DFT results

Compound & Symmetry & System & expt. & Theory & Remark & Result \\
\hline
Rb2EuCl5 & Pnma & - & - & r2SCAN+rVV10 & - & mean Bader basin volume (Rb) 26.2 Å³; mean Bader basin volume (Eu) 17.2 Å³; mean Bader basin volume (Cl) 32.0 Å³ \\
Zn2Ni11O13 & Immm & - & - & r2SCAN+U and HSE06 & - & strongest infrared line 374 cm-1; strongest infrared line's intensity 4720 km/mol; total infrared intensity 14760 km/mol; highest polar longitudinal frequency 589 cm-1 \\
Cr3RhN & Pm-3m & (110) surface, ending in half a plane of Cr over CrRhN & - & r²SCAN & - & outer atoms move out from slab middle (Cr) -0.28 Å \\
CdCON2H4Cl2 & P-1, no. 2 & - & - & r2SCAN+rVV10 & - & isochoric specific heat at 298 K 0.638 J/(g K) \\
KInW2O8 & P-3m1 & - & KInW2O8 (P-3c1): volume = 17.56 Å³/atom (diffraction) & r²SCAN & - & volume 18 Å³/atom \\
Zr2Ti6Mn6Fe9Be & R-3m & - & - & r²SCAN & - & net magnetic moment 1.1 μB/atom \\
KSc2F7 & Cmmm, no. 65 & - & - & rSCAN & - & computed band gap 6.5 eV \\
Co2SnP & Pmmn, no. 59 & - & - & r²SCAN & - & field gradient Vzz (P) 3.34 ×10²¹ V/m²; field gradient's asymmetry (P) 0.05 \\
Be3Zn3Se4Te2 & P3m1 & - & - & r²SCAN & - & volume 22 Å³/atom \\
barium titanium selenide (BaTiSe3) & P63/mmc, no. 194 & - & - & r2SCAN+rVV10 & has imaginary modes; may be too low, without LO-TO splitting & highest phonon frequency 356 cm-1 \\
LaPt2Ge2 & P4/nmm, no. 129 & - & - & r²SCAN & - & interband ε2 (0.5 eV) 58; interband ε2 (0.75 eV) 45; interband ε2 (1 eV) 28; interband ε2 (1.25 eV) 24; interband ε2 (1.5 eV) 18; interband ε2 (2 eV) 12 \\
MgPt3Ga3 & Ia-3d & - & - & r²SCAN & - & net magnetic moment 0.0 μB/atom \\
CaPdPtGa5 & Imm2, no. 44 & - & - & r²SCAN & - & elastic constant (C11) 122 GPa; elastic constant (C12) 69.9 GPa; elastic constant (C13) 48.2 GPa; elastic constant (C22) 135 GPa; elastic constant (C23) 81.8 GPa; elastic constant (C33) 161 GPa \\
LaTiO3 & R-3c & - & LaTiO3 (orthorhombic distorted perovskite, Pnma): Néel temperature = 146 K (neutron and x-ray diffraction) & r2SCAN+U & - & Neel temperature 58 K; mean field temperature 78 K; Curie Weiss temperature -81 K; magnon bandwidth 46 meV; fastest magnon speed 16 km/s \\
CrPd5As & P4/mmm & - & - & r²SCAN & - & bulk modulus 160 GPa \\
Ni8AgAu & P2/m, no. 10 & - & - & HSEsol & doubtful: the cell isn't fully relaxed & volume 12 Å³/atom \\